{"compound": "LiNbO3", "space_group": "P4mm", "measured": "LiNbO3 (R3c): band gap = 3.97 eV (optical absorption edge)", "method": "LAK", "computed electronic band gap [eV]": 2.51}
{"compound": "CaCo2Ge2", "space_group": "I4/mmm, No. 139", "system": "in the GdCo2Ge2 lattice", "method": "HSE06 hybrid DFT", "computed electronic band gap [eV]": 0.00}
{"compound": "Ba3SrHf4O12", "space_group": "Amm2, No. 38", "system": "biaxial ε∥ = +1.2%, (001) plane", "method": "HSE12", "computed electronic band gap [eV]": 5.82}
{"compound": "GaP", "space_group": "P42/mnm", "measured": "GaP (zincblende, F-43m): band gap = 2.3 eV (300 K)", "method": "SCAN+rVV10", "computed electronic band gap [eV]": 1.34}
{"compound": "CaSb3F15", "space_group": "P212121", "method": "HSE06 hybrid DFT", "computed electronic band gap [eV]": 5.85}
{"compound": "MgBi2HfO6", "space_group": "R3, No. 146", "system": "shear strain of +1.5% between the [11-20] and [0001] directions", "method": "SCAN", "computed electronic band gap [eV]": 3.47}
{"compound": "KNaLiAs", "space_group": "R3m, No. 160", "method": "HSE06 hybrid DFT", "computed electronic band gap [eV]": 0.80}
{"compound": "La4Bi2N2S", "space_group": "C2/m, No. 12", "method": "HSE06 hybrid DFT", "computed electronic band gap [eV]": 0.00}
{"compound": "ScIrCuAl", "space_group": "F-43m, No. 216", "method": "r2SCAN meta-GGA", "computed electronic band gap [eV]": 0.00}
{"compound": "ScNb4Fe5", "space_group": "P4/mmm, No. 123", "method": "vdW-DF2", "computed electronic band gap [eV]": 0.00}
{"compound": "NiPd4Pt3", "space_group": "I4/mmm, No. 139", "method": "HSE06 hybrid DFT", "computed electronic band gap [eV]": 0.00}
{"compound": "Cu2In2SeS3", "space_group": "C2, No. 5", "measured": "CuInS1.5Se0.5 (alloy, I-42d): band gap = 1.3 eV (film, spray pyrolysis)", "method": "HSE06 hybrid DFT", "computed electronic band gap [eV]": 1.18}
{"compound": "SrCu3O4", "space_group": "Pm-3n, No. 223", "method": "r2SCAN meta-GGA", "computed electronic band gap [eV]": 0.00}
{"compound": "Zr2Sn2S5Se3", "space_group": "P3m1, No. 156", "method": "TPSSh", "computed electronic band gap [eV]": 1.13}
{"compound": "Sr2VN3", "space_group": "Cmcm, No. 63", "method": "HSE06 hybrid DFT", "computed electronic band gap [eV]": 1.79}
{"compound": "Na2CdGeSe4", "space_group": "I-4, No. 82", "method": "HSE06 hybrid DFT", "computed electronic band gap [eV]": 2.50}
{"compound": "Al3NP2", "space_group": "Imm2", "system": "at 20 GPa", "method": "B1WC", "computed electronic band gap [eV]": 0.64}
{"compound": "C7H14BiNO2S2", "space_group": "P21", "method": "HSE06 hybrid DFT", "computed electronic band gap [eV]": 4.15}
{"compound": "Y3MgRhIr2Sn2", "space_group": "Amm2, No. 38", "method": "HSE06 hybrid DFT", "computed electronic band gap [eV]": 0.00}
{"compound": "NbCrMo2C2N2", "space_group": "P-3m1", "system": "+3% uniaxial strain along [11-20]", "method": "r2SCAN meta-GGA", "computed electronic band gap [eV]": 0.00}
{"compound": "CdGe3Te4", "space_group": "R3m, No. 160", "method": "HSE06 hybrid DFT", "computed electronic band gap [eV]": 0.00}
{"compound": "PuNBr", "space_group": "P4/nmm, No. 129", "method": "HSE06 hybrid DFT", "computed electronic band gap [eV]": 1.06}
{"compound": "CuPd2Sn", "space_group": "Fm-3m", "method": "SCAN", "computed electronic band gap [eV]": 0.00}
{"compound": "Cu4Ag3Sn3", "space_group": "P3m1, No. 156", "system": "biaxial ε∥ = -3%, (0001) plane", "method": "r2SCAN meta-GGA", "computed electronic band gap [eV]": 0.00}
{"compound": "WSSe", "space_group": "P3m1, No. 156", "system": "biaxial ε∥ = +0.75%, (0001) plane", "measured": "WSSe (R3m): optical gap = 1.77 eV (film, 1 layer, 295 K, micro-photoluminescence peak)", "method": "rev-vdW-DF2", "computed electronic band gap [eV]": 0.48}
{"compound": "KLiN2H4S2O6", "space_group": "P21", "method": "HSE06 hybrid DFT", "computed electronic band gap [eV]": 7.30}
{"compound": "ScAsO3", "space_group": "R3m, No. 160", "method": "DD-r²SCANH with spin-orbit coupling", "computed electronic band gap [eV]": 6.75}
{"compound": "antifluorite K2Te", "system": "after r2SCAN+rVV10 structural relaxation", "method": "PBE0", "computed electronic band gap [eV]": 3.66}
{"compound": "Ba2BN2Br", "space_group": "R-3m", "method": "DFT-LDA", "computed electronic band gap [eV]": 2.26}
{"compound": "CsRbCeF6", "space_group": "P-31c, No. 163", "method": "HSE06 hybrid DFT", "computed electronic band gap [eV]": 5.49}
{"compound": "Ca3IrC4", "space_group": "C2/m, No. 12", "method": "HSE06 hybrid DFT", "computed electronic band gap [eV]": 0.00}
{"compound": "Pt2AuCu", "space_group": "R-3m, No. 166", "method": "HISS", "computed electronic band gap [eV]": 0.00}